Formula	Space group	Theory	Remark	Bulk over shear modulus	Longitudinal sound speed [km/s]	Transverse sound speed [km/s]	Mean sound speed [km/s]	Debye temperature [K]	Minimum lattice thermal conductivity [W/(m K)]	experimental value
K₃SbTe₃	P2₁3, cubic	r2SCAN+rVV10	-	1.74	2.49	1.42	1.58	138	0.26	-
TaSnS₂	P6̄m2, hexagonal	DFT (r2SCAN)	metallic, and in good metals electrons carry most of the heat	2.41	4.15	2.15	2.40	259	0.62	TaSnS2 (P63/mmc): Debye temperature = 229 K (polycrystal, calorimetric, T^3 term of the heat capacity)
MgZrMn2Ge2	P4mm	DFT (r2SCAN)	metallic, and in good metals electrons carry most of the heat	1.46	5.46	3.26	3.61	416	1.0	-
Nb6Mo2Ga	P-3m1	DFT (r2SCAN)	metallic, and in good metals electrons carry most of the heat	3.09	5.60	2.66	3.00	346	0.92	-
RuTb₂B₆	Pbam, orthorhombic	DFT (r2SCAN)	metallic, and in good metals electrons carry most of the heat	1.11	7.43	4.75	5.22	704	1.9	-
MgTe	P63/mmc	r2SCAN+rVV10	-	1.75	4.34	2.47	2.75	276	0.59	-
InCuTm	P6̄2m, hexagonal	DFT (r2SCAN)	metallic, and in good metals electrons carry most of the heat	1.88	3.97	2.22	2.47	270	0.63	-
HoLi₃Sb₂	P3̄m1, trigonal	DFT (r2SCAN)	-	1.27	4.15	2.57	2.84	306	0.68	-
Ba2CaTeO6	Fm-3m	DFT (r2SCAN)	-	1.64	5.96	3.46	3.83	464	1.2	-
SnZnBa₂	Fm3̄m, cubic	DFT (r2SCAN)	-	1.43	3.15	1.90	2.10	188	0.35	-
V5Se2S2	C2/m	DFT (r2SCAN)	-	1.20	4.87	3.06	3.37	391	0.93	-
SnMgSc₂C	P4/mmm, tetragonal	DFT (r2SCAN)	metallic, and in good metals electrons carry most of the heat	1.17	6.83	4.31	4.75	538	1.2	-
Ni₃NbMg₂Sb₃	Cc, monoclinic	DFT (r2SCAN)	-	1.56	5.43	3.19	3.53	401	0.95	-
PdNdSb₂	P4/nmm, tetragonal	DFT (r2SCAN)	metallic, and in good metals electrons carry most of the heat	2.25	3.73	1.97	2.20	225	0.50	-
filled skutterudite Ru₄CeSb₁₂	-	DFT (r2SCAN)	-	1.74	4.71	2.68	2.98	309	0.68	-
GaPtRhTi	I4̄m2, tetragonal	DFT (r2SCAN)	metallic, and in good metals electrons carry most of the heat	2.61	5.23	2.64	2.95	361	0.98	-
K₂MnC₂O₆	R3̄m, rhombohedral	r2SCAN+U	-	2.74	5.46	2.71	3.04	389	1.1	-
Bi₃Te₂Se	P3̄m1, trigonal	r2SCAN+rVV10	metallic, and in good metals electrons carry most of the heat	1.73	2.73	1.56	1.73	160	0.31	-
InZn₃Y₄	R3̄m, rhombohedral	DFT (r2SCAN)	metallic, and in good metals electrons carry most of the heat	1.72	4.42	2.53	2.81	292	0.64	-
Rb3AuH4	Pmmn	DFT (r2SCAN)	-	2.14	2.54	1.37	1.53	165	0.39	-
CuMg₂Ba	Cmcm, orthorhombic	DFT (r2SCAN)	metallic, and in good metals electrons carry most of the heat	1.69	3.60	2.07	2.30	227	0.47	-
SnBeN₂	Pna2₁, orthorhombic	DFT (r2SCAN)	-	1.63	7.21	4.19	4.65	623	1.8	-
PtYGe	Pnma, orthorhombic	DFT (r2SCAN)	metallic, and in good metals electrons carry most of the heat	2.18	4.55	2.43	2.71	301	0.73	-
RuNbTa₆	I4/mmm, tetragonal	DFT (r2SCAN)	metallic, and in good metals electrons carry most of the heat	2.98	4.52	2.18	2.45	282	0.74	-
ordered Hf₀.₅Ti₀.₅Pt	Amm2, orthorhombic	DFT (r2SCAN)	metallic, and in good metals electrons carry most of the heat	3.12	4.27	2.03	2.28	261	0.69	-
Y3Ir2PdAl3	P-62m	DFT (r2SCAN)	metallic, and in good metals electrons carry most of the heat	3.11	4.61	2.19	2.46	273	0.70	-
V₂LaCaO₆	Pm, monoclinic	r2SCAN+U	-	1.95	7.57	4.18	4.65	615	1.7	-
yttrium orthoscandate	R3̄, rhombohedral	DFT (r2SCAN)	-	2.26	7.53	3.97	4.44	562	1.6	-
Rh₄Si₅	P2₁/m, monoclinic	DFT (r2SCAN)	metallic, and in good metals electrons carry most of the heat	1.94	6.80	3.76	4.19	515	1.4	-
Cd₂Yb	P6₃/mmc, hexagonal	DFT (r2SCAN)	metallic, and in good metals electrons carry most of the heat	1.76	3.17	1.80	2.00	206	0.45	-
Ga₄MgY	Immm, orthorhombic	DFT (r2SCAN)	metallic, and in good metals electrons carry most of the heat	1.40	4.93	2.98	3.29	367	0.85	-
ZnPtY	Cmcm, orthorhombic	DFT (r2SCAN)	metallic, and in good metals electrons carry most of the heat	2.49	4.19	2.14	2.40	266	0.65	-